Within mTASK, Ba1 In2 O6 Pb1 [R-3] is found to have a conduction-band effective mass of 0.49 m₀.

KAuSe [Cmcm] was studied in r²SCAN, where its crystal density equals 5.803 g/cm3, its average nearest-neighbor distance equals 2.730 Å, its unit cell dimension a equals 6.514 Å, its lattice parameter b equals 8.125 Å, its c lattice constant equals 6.813 Å and its ⟨d⟩ from the K site to its 13 NNs equals 3.662 Å. As measured, it has a = 6.494, b = 8.107, c = 6.672 Å (diffraction, on the paper's own axes).

O12 V5 [C2] was studied in r2SCAN+U, where its conduction-band effective mass equals 15.00 m₀.

C14H32Gd2O28 [P-1] was studied in r2SCAN+rVV10, where its average Bader charge of Gd equals 2.30 e, its average Bader charge of H equals 0.49 e, its average Bader charge of C equals 1.04 e and its average Bader charge of O equals -1.25 e.

Within r²SCAN, Cr3Ga on a ZnS(001) substrate is found to have an interface energy per unit area of 1.58 J m⁻².

InAl2P2As [P63mc] was studied in SCAN+rVV10, where its theoretical largest E_g near the Fermi energy equals 1.132 eV and its theoretical E_LUMO − E_HOMO equals 1.132 eV.

ZrS2 (zirconium(IV) sulfide) [C2/m] was studied in WC, where its theoretical bandgap equals 1.0 eV. When ZrS2 (1T, P-3m1) is measured, the band gap is 1.68 eV.

FeNbO4 [C2/m] was studied in r2SCAN+U, where its hole effective mass along the c axis equals 3.8 m₀, its m_h* (∥ b) equals 4.2 m₀ and its m_h* normal to the bc plane equals 19 m₀.

Within r²SCAN, Pd1 Pt4 Ti5 [P4/mmm] is found to have a magnetic moment per atom of 0.0 μB per atom.

Na3MnPu2Se6 [C2/m] was studied in r2SCAN+rVV10, where its Fermi-level density of states g(E_F) in the presence of SOC equals 0.42 per eV per atom.

Within PET-MAD-S 1.6 (machine-learned potential), Pb2 Y1 [Cmcm] (-0.75% equibiaxial strain in (100)) is found to have a frequency of the lowest Γ-point optical mode (negative values denote imaginary frequencies) of 28.96 1/cm.

Within r²SCAN, As3 Ca1 Ni5 [Cmcm] is found to have a hyperbolic bandwidth of 0.00 eV and an avg. Im ε_inter for λ from 800 to 2500 nm of 36.

Within SevenNet-l3i5 (machine-learned potential), Sb substituting for B in cubic BAs [F-43m] (1 in 27) is found to have a substitutional energy of 1.8 eV.

F1 Na5 Nd4 O16 Si4 [I-4] was studied in HSE06 (remark: 4f levels left out), where its theoretical bandgap equals 6.3 eV.

Conduction electrons in CuN3 (cuprous azide) [I4_1/amd] was studied in HSE06 + SOC, where its Seebeck coefficient S at T = 900 K and doping concentration 1e+18 cm⁻³ equals -664 μV/K, its Seebeck coefficient S at T = 900 K and doping concentration 1e+19 cm⁻³ equals -467 μV/K, its Seebeck coefficient S at T = 900 K and doping concentration 1e+20 cm⁻³ equals -286 μV/K and its Seebeck coefficient S at T = 900 K and doping concentration 1e+21 cm⁻³ equals -146 μV/K.

S1 Se7 Zr4 [Cm] was studied in rVV10, where its average volume per atom equals 26 Å3/atom.